First-principles data

r2SCAN+U shifted to the HSE06 gap run on monoclinic SrCoGe2O6 (space group C2/c, No. 15) finished: direct-transition absorption onset at α = 1 × 10⁴ cm⁻¹ = 4.43 eV, calculated E_onset − E_g = 0.88 eV, direct-transition absorption onset at α = 10 × 10⁴ cm⁻¹ = 5.32 eV, α_direct at λ = 589 nm = 0.00 per μm, ideal solar conversion efficiency of a 0.5 micron thick PV cell without phonon-assisted absorption = 0.1 %
r2SCAN+U run on trigonal Cu2MnSbO4 (space group P-3m1, No. 164) finished: position of the reflectivity dip = 610 nm, reflectance at the dip minimum = 21 %
r2SCAN run on monoclinic Cu2ZrTe2S (space group C2/m, No. 12) finished: shear modulus G = 21.0 GPa, Young's modulus = 53.6 GPa, Poisson ratio (ν) = 0.28, theoretical density = 5.80 g/cm³, bulk modulus of elasticity = 38.0 GPa, A_U = 0.52
r2SCAN run on cubic Ti6Ga2C (space group Fm-3m, No. 225) finished: net magnetization = 0.3 μ_B/atom
r2SCAN with HSE06 band edges run on tetragonal AcSF (space group P4/nmm, No. 129), zirconium dopant on an actinium site (remark: further charges may be stable) finished: number of unpaired electrons in the +1 charge state = 0.00, number of unpaired electrons in the 0 charge state = 1
r2SCAN run on monoclinic Zr4PtSi4 (space group C2/m, No. 12) finished: shear modulus G = 82 GPa, Young's modulus = 209 GPa
r2SCAN run on orthorhombic NiCu6Zn5 (space group Immm, No. 71) finished: average partial charge on nickel by Bader partitioning = -0.18 e, average partial charge on copper by Bader partitioning = -0.12 e, average partial charge on zinc by Bader partitioning = 0.18 e
r2SCAN run on B2 YRh (space group Pm-3m) finished: net magnetization = 0.0 μ_B/atom
r2SCAN run on orthorhombic CaCuP2 (space group Fmm2, No. 42) finished: absorptive part of the interband relative permittivity at 3 eV = 7.6, absorptive part of the interband relative permittivity at 5 eV = 9.6
r2SCAN+U run on orthorhombic CuZnPdO4 (space group Imma, No. 74) finished: V_zz(Cu) = -15.9 ×10²¹ V/m², EFG asymmetry (Cu) = 0.05, magnitude of C_Q(Cu) = 84.6 MHz, highest nuclear quadrupole resonance frequency of copper = 42.3 MHz, V_zz(Zn) = 1.16 ×10²¹ V/m², EFG asymmetry (Zn) = 0.02
r2SCAN+rVV10 run on VN(100) on a LaH2(111) substrate finished: separation work = 1.76 J/m², shortest nearest-neighbor distance across the interface = 1.90 Å, Φ(film) − Φ(substrate) = 1.18 eV
r2SCAN+rVV10 run on θ-tantalum nitride (space group P-6m2, No. 187) finished: volume = 11 Å³/atom; vs measured: volume = 10.78 Å³/atom (diffraction)
derived from a search for surface states (r2SCAN) run on trigonal BaCu2SiTe4 (space group P3_121, No. 152) (remark: may differ on a face or cut of like energy) finished: semi-local surface gap normalised to the bulk value, E_g,surf/E_g,bulk = 76 %
HSE06 run on rutile GeO2 (space group P42/mnm), Sb on Ge's site next to Sb on Ge's site finished: E_bind for Sb_Ge^{+} + Sb_Ge^{+} -> (Sb_Ge-Sb_Ge)^{2+} (energy cost of separating the pair) = -0.41 eV
r2SCAN+rVV10 run on monoclinic Ba6Sb2AsSe (space group P2_1/c, No. 14) finished: V_zz(Sb) = -5.96 ×10²¹ V/m², EFG asymmetry (Sb) = 0.91, magnitude of C_Q(Sb) = 78.2 MHz, highest nuclear quadrupole resonance frequency of antimony = 21.0 MHz, V_zz(As) = 4.15 ×10²¹ V/m², EFG asymmetry (As) = 0.73
r2SCAN run on hexagonal TaCu5 (space group P-62m, No. 189) finished: E_f = 0.1 eV per atom